First-principles data

formula	space group	method	remark	result	lab value
LiZn₄P₃	I-4m2, #119	HSE06	-	calculated minimum vertical gap between the valence and conduction bands 0.99 eV	-
Cs₂Zn₃SnP₄	Cm, #8	HSEsol	-	calculated minimum vertical gap between the valence and conduction bands 0.73 eV; crystallographic density Dx 4.76 g cm⁻³; formation energy with respect to competing phases 2 meV atom⁻¹	-
HoOI	P4/nmm, #129	HSE06	4f levels left out	calculated minimum vertical gap between the valence and conduction bands 4.69 eV	-
NaSc(CN₂)₂	Pbcn, #60	HSE06	-	calculated minimum vertical gap between the valence and conduction bands 4.51 eV	-
ZnPtO3	R-3	HSE06	-	calculated minimum vertical gap between the valence and conduction bands 3.46 eV; calculated E_gap with SO coupling 3.32 eV	-
ZnGa₂GeN₄	I-4, #82	r²SCANh	-	calculated minimum vertical gap between the valence and conduction bands 2.75 eV; crystallographic density Dx 6.15 g cm⁻³; formation energy with respect to competing phases 21 meV atom⁻¹	ZnGa2GeN4 (alloy, P63mc): band gap = 3.02 eV
K₂AgTaSe₄	Fddd, #70	HSEsol	-	calculated minimum vertical gap between the valence and conduction bands 2.83 eV; calculated E_gap with SO coupling 2.82 eV; crystallographic density Dx 4.72 g cm⁻³; formation energy with respect to competing phases -12 meV atom⁻¹	-
C₂N₂S	Pmn2₁, #31	r²SCAN+D4	-	calculated minimum vertical gap between the valence and conduction bands 4.69 eV	-